Computed values

DFT-r2SCAN predicts that GeHSc (space group Cmcm) has a logarithmically averaged phonon energy ħω_log of 25.2 meV, a clean-limit London penetration depth (r2SCAN) of 65 nm, a clean-limit coherence length (r2SCAN) of 1104 nm and a twice the first moment of the Eliashberg function α²F(ω) in r2SCAN of 939 meV². r2SCAN+rVV10 gives InBr3 (space group R-3c) a dimensionless Fröhlich parameter α (electrons) of 2.22, an E_b of the large electron polaron of 39.3 meV, a binding energy of the large hole polaron of 93.8 meV, an average energy of the polar LO modes of 17 meV and a static relative permittivity ε_s entering the polaron model of 14.4. DFT-r2SCAN predicts that In3GaAl2O9 (space group Cm) has a cell volume per atom of 11.1 Å³ per atom. DFT-r2SCAN predicts that CaGeHg (space group P6_3/mmc) has a cell volume per atom of 24.3 Å³ per atom. DFT-r2SCAN predicts that SbTi3 (space group P6_3/mmc) has a calculated band gap of 0.00 eV. As measured, SbTi3 (A15, Pm-3n) has a band gap of 0 eV (a metal, no gap). PET-MAD-S 1.6 (machine-learned potential) predicts that Al2AsGaP2 (space group P3m1) (+2% biaxial strain parallel to (0001)) has an orientation-averaged phonon thermal conductivity at 300 K of 38.28 W m-1 K-1, a phonon thermal conductivity κ_ph in the plane normal to c at 300 K of 42.30 W m-1 K-1, a κ_ph ∥ c at 300 K of 30.23 W m-1 K-1 and an average lattice thermal conductivity of the isotopically pure crystal at 300 K of 38.81 W m-1 K-1. r2SCAN+D4 gives Cl4OW (space group I4) (remark: without LO-TO splitting) a top zone-centre optical mode of 827 cm^-1. PET-OMAD-S (machine-learned potential) predicts that CsCl-type MgRh has a cell volume per atom of 14.6 Å³ per atom. Experimentally, MgRh (Pm-3m) has a volume of 14.88 Å³/atom (diffraction). DFT-HSE06 predicts that La3Au3Bi4 (space group I-43d) has a formation energy of -0.96 eV per atom. DFT-r2SCAN predicts that B4GdIr6La (space group P6/mmm) has a D_calc of 15.10 g/cm^3, an E_coh of 7.00 eV per atom and an electronic DOS g(E_F) of 0.34 per eV per atom. DFT-r2SCAN predicts that BaFInO2 (space group P-6m2) has a D_calc of 5.37 g/cm^3, an energy above the convex hull of competing phases of 326 meV atom⁻¹ and an E_coh of 4.65 eV per atom. r2SCAN+rVV10 predicts that GeLaRu2V2 (space group Cmcm) has a calculated band gap of 0.00 eV. DFT-PBEsol gives antifluorite Mg2Sn (space group Fm-3m) (at 3 GPa) a lowest optical-branch frequency at the BZ center (negative for an imaginary mode) of 211.7 cm^-1. DFT-r2SCAN predicts that KNb2O5 (space group I4_1/amd) has a calculated band gap of 0.00 eV. DFT-r2SCAN predicts that CsTeClF6 (space group R3m) has a magnetization M of 0.00 μ_B/atom. DFT-r2SCAN predicts that CrAl6 (space group Cmcm) has a highest magnetic moment on any atom of 1.67 μ_B, a saturation magnetisation μ_0M_s of 0.00 T, an absolute spin polarisation at the Fermi level of 0.0 % and an energy of the lowest non-ferromagnetic order relative to the ferromagnetic state of -9 meV per magnetic atom.